composition & method & unit-cell volume \\
\hline
Ca3Al2Si3O12 (Ia-3d, 160 atoms per cell, 298 K, diffraction) & experiment & 1662 Å³, or 10.39 Å³ per atom \\
SrClF (P4/nmm, 6 atoms per cell) & experiment & 118.5 Å³, or 19.74 Å³ per atom \\
Fe3C (Pnma, Z = 4, 40 K, diffraction) & experiment & 154.6 Å³, or 9.66 Å³ per atom \\
AgLi (cubic, Pm-3m, 2 atoms per cell) & experiment & 31.98 Å³, or 15.99 Å³ per atom \\
SrSiPd (P213, 12 atoms per cell) & experiment & 274.6 Å³, or 22.89 Å³ per atom \\
C7H9BrN (P1, 36 atoms per cell, 298 K, diffraction) & experiment & 383.9 Å³, or 10.66 Å³ per atom \\
BaI2 (anti-Fe2P type, P-62m, 9 atoms per cell, powder, high-pressure form) & experiment & 374.8 Å³, or 41.65 Å³ per atom \\
Ti2Co (cubic, Fd-3m, Z = 32) & experiment & 1443 Å³, or 15.03 Å³ per atom \\